Formula, Symmetry, System, Functional, Result, lab value
orthorhombic CdZnMg₃, "Imm2, orthorhombic", at a pressure of 2 GPa, PET-OMat-S (machine-learned potential), wavenumber of the lowest-lying optical phonon at the Brillouin zone centre (negative if imaginary) 27.68 cm-1, -
trigonal Pd₃Mg₂Sb, "P3̄m1, trigonal", -2.4% biaxial strain parallel to (0001), PBEsol, wavenumber of the lowest-lying optical phonon at the Brillouin zone centre (negative if imaginary) 78.22 cm-1, -
tetragonal ZnBeTe₂, "P4̄m2, tetragonal", "ε_[110] = -1.6%, uniaxial", PBEsol, "wavenumber of the lowest-lying optical phonon at the Brillouin zone centre (negative if imaginary) 73.11 cm-1; ε_∞ (isotropic average) 8.247; directionally averaged lattice thermal conductivity κ_L at 300 K 21.02 W/(m K); 300 K lattice thermal conductivity (LTC) transverse to the c axis 22.07 W/(m K); phonon thermal conductivity along the c-axis at 300 K 18.91 W/(m K); isotopically pure lattice thermal conductivity κ_pure at 300 K, averaged over x, y and z 22.84 W/(m K)", -
triclinic NiSe₆Br₂, "P1̄, triclinic", constrained to the PdSe₆Br₂ lattice, r²SCAN+rVV10, wavenumber of the lowest-lying optical phonon at the Brillouin zone centre (negative if imaginary) 53.91 cm-1, -
cubic ZnRbCsS, "F4̄3m, cubic", -, WC, wavenumber of the lowest-lying optical phonon at the Brillouin zone centre (negative if imaginary) 50.33 cm-1, -
tetragonal NbScO₄, "I4₁/a, tetragonal", -, PBEsol, wavenumber of the lowest-lying optical phonon at the Brillouin zone centre (negative if imaginary) 102.7 cm-1; ε_∞ (isotropic average) 5.737; static refractive index n(0) averaged over directions 2.395; optical birefringence (extraordinary minus ordinary) -0.132, -
Ag2GaBO4, I-4, "+1.5% biaxial strain in the (001) plane, other dimensions held", HSE06, wavenumber of the lowest-lying optical phonon at the Brillouin zone centre (negative if imaginary) 72.03 cm-1, -
trigonal Pb₂SiGe₃, "P3m1, trigonal", -, optB88-vdW, wavenumber of the lowest-lying optical phonon at the Brillouin zone centre (negative if imaginary) 27.70 cm-1, -
monoclinic Ni₄Rh₅, "C2/m, monoclinic", -, PET-OMat-S (machine-learned potential), wavenumber of the lowest-lying optical phonon at the Brillouin zone centre (negative if imaginary) 102.9 cm-1, -
orthorhombic NiRhSr, "Imma, orthorhombic", -, PBEsol, wavenumber of the lowest-lying optical phonon at the Brillouin zone centre (negative if imaginary) 96.36 cm-1, -
Ti2CSi, Pmc21, -, PBEsol, wavenumber of the lowest-lying optical phonon at the Brillouin zone centre (negative if imaginary) 208.1 cm-1, -
trigonal ZnVSrF₆, "P312, trigonal", -, MACE-MPA-0+D3(BJ) (machine-learned potential), wavenumber of the lowest-lying optical phonon at the Brillouin zone centre (negative if imaginary) 90.67 cm-1, -
hexagonal BiBaLi, "P6̄m2, hexagonal", -, AM05, wavenumber of the lowest-lying optical phonon at the Brillouin zone centre (negative if imaginary) 58.37 cm-1, -
rhombohedral InCdAlO₄, "R3m, rhombohedral", -, MACE-MPA-0 (machine-learned potential), wavenumber of the lowest-lying optical phonon at the Brillouin zone centre (negative if imaginary) 71.96 cm-1, -
3R-MoTe₂, -, -, rVV10, "wavenumber of the lowest-lying optical phonon at the Brillouin zone centre (negative if imaginary) 111.9 cm-1; directionally averaged lattice thermal conductivity κ_L at 300 K 13.76 W/(m K); 300 K lattice thermal conductivity (LTC) transverse to the c axis 19.45 W/(m K); isotopically pure lattice thermal conductivity κ_pure at 300 K, averaged over x, y and z 14.55 W/(m K)", "MoTe2 (P63/mmc): thermal conductivity 2.5 W/(m K) (single crystal, along c, 300 K, TDTR), thermal conductivity 19 W/(m K) (single crystal, in the basal plane, 300 K, beam-offset TDTR)"
orthorhombic Co₃P₂O₈, "Cmce, orthorhombic", -, PET-OMat-S (machine-learned potential), wavenumber of the lowest-lying optical phonon at the Brillouin zone centre (negative if imaginary) 123.0 cm-1, -
orthorhombic Zn₂Cd₂SeTe₃, "Pmm2, orthorhombic", -, r2SCAN, "wavenumber of the lowest-lying optical phonon at the Brillouin zone centre (negative if imaginary) 39.41 cm-1; directionally averaged lattice thermal conductivity κ_L at 300 K 5.247 W/(m K); isotopically pure lattice thermal conductivity κ_pure at 300 K, averaged over x, y and z 5.345 W/(m K)", -
rhombohedral Al₅W, "R32, rhombohedral", "[11̄00] axis strained by +3.6%, remaining dimensions unchanged", HSE06, wavenumber of the lowest-lying optical phonon at the Brillouin zone centre (negative if imaginary) 140.3 cm-1, -
Pt2AgZn, Pmm2, -, SevenNet-0 (machine-learned potential), wavenumber of the lowest-lying optical phonon at the Brillouin zone centre (negative if imaginary) 37.18 cm-1, -
trigonal HfLuSbO₆, "P312, trigonal", -, r²SCAN+D3(BJ), wavenumber of the lowest-lying optical phonon at the Brillouin zone centre (negative if imaginary) 82.90 cm-1; ε_∞ (isotropic average) 3.921; static refractive index n(0) averaged over directions 1.980; optical birefringence (extraordinary minus ordinary) -0.164, -
ScZrSi2Bi2, P4mm, -, SG4, wavenumber of the lowest-lying optical phonon at the Brillouin zone centre (negative if imaginary) 81.96 cm-1, -
monoclinic BiYNa₂O₄, "P2/m, monoclinic", -, PBEsol, wavenumber of the lowest-lying optical phonon at the Brillouin zone centre (negative if imaginary) 69.56 cm-1; ε_∞ (isotropic average) 4.534; static refractive index n(0) averaged over directions 2.129, -
orthorhombic Zn₂Mg₂STe₃, "Pmm2, orthorhombic", "[100] axis strained by +3%, remaining dimensions unchanged", PBEsol, wavenumber of the lowest-lying optical phonon at the Brillouin zone centre (negative if imaginary) 46.38 cm-1, -
orthorhombic CaTlCsBrI₃, "Imm2, orthorhombic", -, PBEsol, wavenumber of the lowest-lying optical phonon at the Brillouin zone centre (negative if imaginary) -35.12 cm-1; ε_∞ (isotropic average) 3.864; static refractive index n(0) averaged over directions 1.966, -
RbTlPb2Cl6, R3, on the lattice of KTlPb2Cl6, PET-MAD-S 1.6 (machine-learned potential), wavenumber of the lowest-lying optical phonon at the Brillouin zone centre (negative if imaginary) 38.27 cm-1, -
Na2TiCrSe4, P2/m, -, r2SCAN, wavenumber of the lowest-lying optical phonon at the Brillouin zone centre (negative if imaginary) 85.18 cm-1, -
tetragonal ReVZr₂Ge₂, "P4̄m2, tetragonal", -, r2SCAN, wavenumber of the lowest-lying optical phonon at the Brillouin zone centre (negative if imaginary) 45.67 cm-1, -
tetragonal GaIn₂Mg, "I4̄m2, tetragonal", -, PBEsol, wavenumber of the lowest-lying optical phonon at the Brillouin zone centre (negative if imaginary) 77.76 cm-1, -
monoclinic Nb₂MoTaTi₂C₆, "C2, monoclinic", "-1.5% equibiaxial strain in (001), other strain components zero", PET-MAD-S 1.6 (machine-learned potential), wavenumber of the lowest-lying optical phonon at the Brillouin zone centre (negative if imaginary) 98.50 cm-1, -
orthorhombic B₅N₄P, "Imm2, orthorhombic", -, PET-OMat-S (machine-learned potential), wavenumber of the lowest-lying optical phonon at the Brillouin zone centre (negative if imaginary) 299.1 cm-1, -
trigonal AgC₂N₃, "P3₁21, trigonal", "ε_[11̄00] = +3%, uniaxial", r²SCAN+D4, wavenumber of the lowest-lying optical phonon at the Brillouin zone centre (negative if imaginary) 13.27 cm-1; ε_∞ (isotropic average) 3.723; static refractive index n(0) averaged over directions 1.929, -
monoclinic Ca₃NF₃, "P2₁/m, monoclinic", -, PBEsol, wavenumber of the lowest-lying optical phonon at the Brillouin zone centre (negative if imaginary) 77.44 cm-1; ε_∞ (isotropic average) 3.308; static refractive index n(0) averaged over directions 1.819, -